According to optPBE-vdW, SbS [P3̄m1] has a lowest zone-centre optic mode frequency (negative when imaginary) of 15.67 cm⁻¹.
According to PET-OMAD-S+D3(BJ) (machine-learned potential), NiAs-type BaO ((101̄0)-plane biaxial strain: +1%) has a lowest zone-centre optic mode frequency (negative when imaginary) of 83.96 cm⁻¹, an orientation-averaged phonon thermal conductivity at 300 K of 4.698 W/m·K, a basal-plane (⊥ c) lattice thermal conductivity at T = 300 K of 4.070 W/m·K, a lattice thermal conductivity in the c direction at 300 K of 5.956 W/m·K and a κl,avg (300 K, no isotope scattering) of 4.709 W/m·K. Experiment gives unstrained BaO (Fm-3m) a thermal conductivity of 3 W/(m K) (300 K, experimental value quoted from Landolt-Börnstein).